## monoclinic Cr₂K₃NaO₈
r²SCAN results
energy above the ground-state hull: 0.0 meV atom⁻¹
energy of cohesion: 4.52 eV per atom
theoretical density: 2.82 g/cm^3
expt.: Cr2K3NaO8 (hexagonal, P-3m1): density 2.767 g/cm³

## Au₃In₃Sr(1 2 1) slab [Pmmn, #59], In-terminated, with 2 Au beneath
r²SCAN results
mean in-plane tensile surface stress: 1.0 N/m

## WRh₃/6H-SiC (0001̄) interface
r2SCAN with HSE06 band edges results
remark: this method failed its lab check
n-type Schottky barrier height: 2.03 eV
p-type Schottky barrier height: 0.88 eV

## Ba₈O₁₈Pd₄Sc₃ [Pm3̄m, #221]
r²SCAN results
closest Pd–O contact distance: 1.99 Å
closest Sc–O contact distance: 2.09 Å
closest Ba–O contact distance: 2.75 Å

## Ca₂Ge₃Pd(112̄0) slab [P6/mmm, #191], terminated by a half-occupied layer of CaGe₂, with CaPdGe beneath
r²SCAN results
average surface energy of the two slab faces: 1.23 J/m2
isotropic part of the mean tensile surface stress: 0.9 N/m

## ScMn3Ge2 [P63/mmc]
r2SCAN + SOC results
magnetic hardness parameter κ: 2.55
theoretical limit of the magnetic energy product (BH)_max: 22 kJ/m³
total spin magnetisation (μ₀M_spin): 0.33 T

## AuCu₃Ge [Cmcm, #63]
r²SCAN results
R at λ = 450 nm: 53 %
R at λ = 550 nm: 60 %
R at λ = 633 nm: 71 %
R at λ = 650 nm: 73 %

## F₃FeLi [Cmc2₁, #36]
r²SCAN results
E_f: -2.67 eV per atom

## cerium(III) zirconate pyrochlore
r2SCAN+U results
closest Zr–O contact distance: 2.10 Å
closest Ce–O contact distance: 2.33 Å

## oxovanadium(V) phosphate [P4/nmm, #129]
r2SCAN+rVV10 results
E_f: -2.46 eV per atom
expt.: VO(PO4) (phase not stated): formation enthalpy -1658.5 kJ/mol, or -2.4556 eV/atom (298 K)

## As₂BaO₈Sr₂ [R3̄m, #166], p-type carriers
r2SCAN + SOC results
remark: The holes are so heavy that they may hop rather than move in bands, which the calculation assumes
600 K Seebeck coefficient when doped to 1e+18 carriers per cubic centimeter: 853 uV/K
600 K Seebeck coefficient when doped to 1e+19 carriers per cubic centimeter: 654 uV/K
600 K Seebeck coefficient when doped to 1e+20 carriers per cubic centimeter: 456 uV/K
600 K Seebeck coefficient when doped to 1e+21 carriers per cubic centimeter: 260 uV/K

## InGa3N4 [Cm]
GW (G₀W₀@r2SCAN) results
calculated direct band gap: 2.31 eV
VBM quasiparticle weight Z: 0.77
Z(CBM): 0.81
calculated electronic band gap E_g with SOC included: 2.31 eV
calculated lowest direct energy gap with spin–orbit effects: 2.31 eV
expt.: InGa3N4 (alloy, P63mc): band gap 2.55 eV (film, 105 nm, 295 K, optical transmission)

## Sr₂B₂O₅ (100) on Si (110), coincidence cell 2
r2SCAN+rVV10 results
interfacial work of separation: 1.18 J/m2
shortest interatomic distance across the interface: 1.72 Å
interfacial dipole: -3.13 eV

## Y2TeSe [R3m], -0.75% uniaxial strain along [11-20]
LDA results
calculated bandgap energy: 0.00 eV

## MgO₈S₂Zn [P2₁/c, #14], p-type carriers
r2SCAN + SOC results
300 K Seebeck coefficient when doped to 1e+18 carriers per cubic centimeter: 781 uV/K
300 K Seebeck coefficient when doped to 1e+19 carriers per cubic centimeter: 582 uV/K
300 K Seebeck coefficient when doped to 1e+20 carriers per cubic centimeter: 385 uV/K
300 K Seebeck coefficient when doped to 1e+21 carriers per cubic centimeter: 194 uV/K

## Ca3Ni4Al4 [I-43m]
r²SCAN results
closest Ni–Al contact distance: 2.34 Å
closest Ca–Al contact distance: 3.03 Å